crystal & symmetry & system & experimental value & theory & remark & result \\
\hline
AlBNAs & R3m & -1% uniaxial strain along [0001] & - & HSE06 & - & theoretical band gap 1.06 eV \\
CsAgI2 & I-4m2 & temperature: 300 & - & PET-OMAD, anharmonic (SCPH) (on a structure that the potential relaxed and DFT didn't) & - & static ω_min in the supercell (SCPH, ML potential, T = 300 K) 15 1/cm; SCPH static frequency of the lowest cell-doubling phonon at 300 K with an MLIP 21 1/cm; static SCPH frequency of the lowest zone-center optical mode (when polar) at 300 K using an MLIP 35 1/cm; SCPH anharmonicity score at 300 K computed with a machine-learned interatomic potential 0.44; MLIP-based SCPH lattice vibrational free energy at 300 K -103.7 meV per atom; dynamical stabilization temperature (SCPH, machine-learned potential) 0.0 K \\
AgCuAl & P3m1 & - & - & PET-OMAD-S (machine-learned potential) & without LO-TO splitting & ω_max(Γ) 344 1/cm \\
Cu3Ni2Au2O8 & P-1 & - & - & r²SCAN+U & - & formation energy from the elements -0.68 eV atom⁻¹ \\
wurtzite ZnSe & P63mc & - & volume 22.39 Å³/atom (diffraction) & Stillinger-Weber (force field) & - & average volume per atom 22.8 Å^3/atom \\
NiZnSn8 & C222 & - & - & GGA-PBEsol & doubtful: it includes the strain energy of another functional's geometry & formation energy from the elements -0.02 eV atom⁻¹ \\
Ba2ZrReO6 & P-6m2 & - & - & r²SCAN & - & formation energy from the elements -2.89 eV atom⁻¹ \\
Li2Ga2Al & R-3m & - & - & r²SCAN & - & solar absorptivity of a planar surface 28 %; −ε1/ε2 at 350 nm 1.21; optical reflectivity at a wavelength of 350 nm 73 %; visible light transmission (VLT) at 10 nm film thickness 12 %; difference in reflectivity between polarization directions at a wavelength of 350 nm 0 points; ratio of the second-largest to the largest principal plasma energy 0.99 \\